{"compound": "rhombohedral ScZn3InO6", "space_group": "R3m", "method": "PBE0", "calculated direct band gap [eV]": 3.741}
{"compound": "orthorhombic FeC4O4", "space_group": "Ibam", "system": "-1% axial strain in the [100] direction", "method": "HSE", "calculated direct band gap [eV]": 3.099}
{"compound": "orthorhombic InAl2As3", "space_group": "Imm2", "method": "r²SCAN", "calculated direct band gap [eV]": 1.627}
{"compound": "rhombohedral Pb4MgSe5", "space_group": "R-3m", "method": "HSE12", "calculated direct band gap [eV]": 1.011}
{"compound": "Na3WO3F3", "space_group": "R3", "system": "-1.2% uniaxial strain along [0001]", "method": "r²SCAN", "calculated direct band gap [eV]": 5.220}
{"compound": "Ca4S3Se", "space_group": "P4/mmm", "system": "at 1 GPa", "method": "HSE", "calculated direct band gap [eV]": 3.195}
{"compound": "BaCuBiS3", "space_group": "P21/m", "system": "-0.75% uniaxial strain along [010]", "method": "GW (G0W0 from r²SCAN)", "calculated direct band gap [eV]": 1.558}
{"compound": "orthorhombic-I ZrO2", "space_group": "Pbca", "system": "-0.8% biaxial strain in the (001) plane", "method": "HSE", "calculated direct band gap [eV]": 5.545, "lab value": "unstrained ZrO2 (monoclinic, P21/c): smallest direct gap 5.3 eV (electron energy loss spectroscopy)"}
{"compound": "InVO4-III", "system": "-1.6% axial strain in the [100] direction", "method": "DD-r²SCANH", "calculated direct band gap [eV]": 5.931}
{"compound": "cubic WO3", "method": "HSE06@PBE", "calculated direct band gap [eV]": 3.205, "lab value": "WO3 (P21/c): smallest direct gap 3.5 eV (direct optical gap, photoelectrochemical)"}
{"compound": "monoclinic Cd2HgS2Te", "space_group": "Cm", "system": "under 2 GPa", "method": "HSE", "calculated direct band gap [eV]": 0.992}
{"compound": "HfO2", "space_group": "P42/nmc", "system": "+2.4% biaxial strain in the (100) plane", "method": "HISS", "calculated direct band gap [eV]": 7.132, "energy relative to the unstrained structure [meV/atom]": 11.69, "⟨σ∥⟩ (tension positive) [GPa]": 6.643, "lab value": "unstrained HfO2 (phase not stated): smallest direct gap 5.9 eV"}